Simulation summary

Within r²SCAN, AsBa$_3$H$_3$Mg$_3$N$_2$ [R3] is found to have a lowest Γ-point phonon frequency excluding acoustic modes (imaginary reported as negative) of 51.20 1/cm.
B$_2$LaOs$_2$ [Fddd] was studied in PBEsol, where its density of states within about 0.4 eV of the Fermi energy equals 0.446 states/eV per atom.
Within r²SCAN, Ca$_2$IrLaSr [P4/mmm] is found to have an elastic constant C$_{11}$ of 57.8 GPa, an elastic constant C$_{12}$ of 15.4 GPa, an elastic constant C$_{13}$ of 20.5 GPa, an elastic constant C$_{33}$ of 99.9 GPa, an elastic constant C$_{44}$ of 18.1 GPa and an elastic constant C$_{66}$ of 11.9 GPa.
MgGaF5 [C2/c] (-1.2% biaxial strain in the (100) plane) was studied in MACE-MPA-0 (machine-learned potential), where its E$_{strain}$ equals 1.953 meV atom⁻¹ and its average in-plane stress (tensile positive) equals -2.167 GPa.
Within HSE06, N incorporated on the O sublattice in δ-O$_3$SiSr (site 2i at 0.44 0.69 0.86) is found to have a (0/+1) defect level above the top of the valence band of 0.50 eV, a donor ionization energy (0/+1) of 5.69 eV, an acceptor ionization energy (-1/0) of 2.46 eV and a (-1/0) defect level below the bottom of the conduction band of 3.73 eV.
Within r2SCAN+rVV10, a film of PaN (110) [Fm-3m] on CdS (110) [F-43m] is found to have a closest atomic contact across the interface of 2.68 angstrom and an interfacial dipole of -1.74 eV.
Ag$_2$GaS$_4$Sc [I-4] (at 300 K) was studied in r²SCAN, where its lattice thermal conductivity κ$_L$ in the a direction equals 0.67 W/mK, its κ$_L$,b equals 0.67 W/mK and its κ$_L$ along c equals 0.57 W/mK.
CrMgO$_4$ [C2/m] was studied in G₀W₀@r2SCAN, where its calculated direct QP gap (G₀W₀+SOC) equals 5.08 eV and its calculated difference between the direct and fundamental band gaps (G0W0+SOC) equals 0.00 eV.
LaPtAl2 [Cmcm] was studied in r²SCAN, where its 5d orbital population per La atom (occupied states) equals 2.2, its centroid of the occupied La 5d PDOS (E$_F$ = 0) equals -2.11 eV, its 4f orbital population per La atom (occupied states) equals 0.2, its centroid of the occupied La 4f PDOS (E$_F$ = 0) equals -1.78 eV, its 5d orbital population per Pt atom (occupied states) equals 9.0 and its centroid of the occupied Pt 5d PDOS (E$_F$ = 0) equals -4.08 eV.
Within r²SCAN, NbO$_5$V [Pnma] is found to have an energy separation between the two highest valence bands of 0.00 eV.
Within an estimate of Ce³⁺'s light (PBEsol ΔSCF and a learned potential's force constants), AlBaGaMg$_2$N$_4$ [P2/m] is found to have an estimated Ce³⁺ Stokes shift of 0.09 eV and an estimated PL linewidth of each Ce(III) doublet component at T = 300 K of 131 meV.
a film of TiN (100) [Fm-3m] on BaSb$_2$O$_6$ (11-20) [P-31m] was studied in r2SCAN+rVV10 (remark: this method failed a lab check: work of separation), where its W$_{sep}$ equals 2.30 J m-2.